Calculated properties

According to DFT (LDA), graphite (C) (P6<sub>3</sub>/mmc) (-1.2% equibiaxial strain in (0001)) has a theoretical band-gap energy of 0.00 eV. In the lab, unstrained C (graphite, P63/mmc) shows a band gap of 0.0 eV (0 K).
According to DFT (r2SCAN), cubic MnPd<sub>2</sub>Cu (Fm-3m) has a theoretical band-gap energy of 0.00 eV.
At the r2SCAN+rVV10 level, TaO2(ClO2) (C2) shows a theoretical band-gap energy of 2.09 eV.
According to r2SCANh, LiAlO2 (I-42d) has a theoretical band-gap energy of 6.86 eV.
At the hybrid DFT (HSE06) level, wurtzite ZnS (P6<sub>3</sub>mc) (+1% equibiaxial strain in (0001)) shows a theoretical band-gap energy of 3.54 eV. Experimentally, unstrained ZnS (2H, P63mc) has a band gap of 3.91 eV (2 K, gap at Gamma).
At the hybrid DFT (HSE06) level, trigonal TiSnO<sub>3</sub> (P-31m) shows a theoretical band-gap energy of 3.17 eV. Measurements on TiSnO3 (R-3) find a band gap of 1.82 eV (powder, diffuse reflectance).
At the hybrid DFT (HSE06) level, tetragonal MgZrN<sub>2</sub> (I4<sub>1</sub>/amd) shows a theoretical band-gap energy of 1.59 eV.
According to hybrid DFT (HSE06), orthorhombic BiAsO<sub>4</sub> (Cmcm) has a theoretical band-gap energy of 4.69 eV.
According to hybrid DFT (HSE06), monoclinic Pd<sub>3</sub>Se<sub>3</sub>SCl<sub>2</sub> (Cm) has a theoretical band-gap energy of 1.07 eV.
According to r2SCAN+U, orthorhombic CaUF<sub>6</sub> (Amm2) has a theoretical band-gap energy of 1.92 eV.
According to hybrid DFT (HSE06), orthorhombic Sr(OH)<sub>2</sub> (Pnma) has a theoretical band-gap energy of 5.92 eV.
According to hybrid DFT (HSE06), trigonal Li<sub>2</sub>BaS<sub>2</sub> (P-3m1) has a theoretical band-gap energy of 3.70 eV.
At the DFT (PBE) level, tetragonal ZrAl (P4/mmm) shows a theoretical band-gap energy of 0.00 eV. As measured, ZrAl (Cmcm) has a band gap of 0 eV (metallic, no gap).
According to GW (G₀W₀@r2SCAN), orthorhombic K<sub>2</sub>PdS<sub>2</sub> (Immm) has a theoretical band-gap energy of 2.50 eV.
At the hybrid DFT (HSE06) level, Ba3Lu2W2O12 (P-4m2) shows a theoretical band-gap energy of 3.96 eV.
According to HSE06 with spin-orbit coupling, anti-ReO3-type Na<sub>3</sub>N has a theoretical band-gap energy of 0.00 eV.
At the hybrid DFT (HSE06) level, orthorhombic Lu(CN<sub>2</sub>)F (Pmmm) shows a theoretical band-gap energy of 4.66 eV.
According to hybrid DFT (HSE06), rhombohedral InTeI (R3m) has a theoretical band-gap energy of 1.84 eV.
According to hybrid DFT (HSE06), monoclinic Mg<sub>3</sub>OsH<sub>8</sub> (C2) has a theoretical band-gap energy of 4.98 eV.
According to r2SCAN+rVV10, triclinic Nb<sub>3</sub>O<sub>5</sub>Cl<sub>5</sub> (P1) (without spin polarization) has a theoretical band-gap energy of 2.83 eV.
At the DFT (r2SCAN) level, Tl₂AgCuTe₂ (Pmn2₁) shows a theoretical band-gap energy of 0.56 eV.
According to GW (G₀W₀@PBE), trigonal BeCdSSe (P3m1) has a theoretical band-gap energy of 2.06 eV.
According to evGW0, trigonal Ba(OH)<sub>2</sub> (P-3m1) has a theoretical band-gap energy of 6.91 eV.
According to DFT (PBEsol), rhombohedral ZrTa<sub>2</sub>B<sub>6</sub> (R-3m) has a theoretical band-gap energy of 0.00 eV.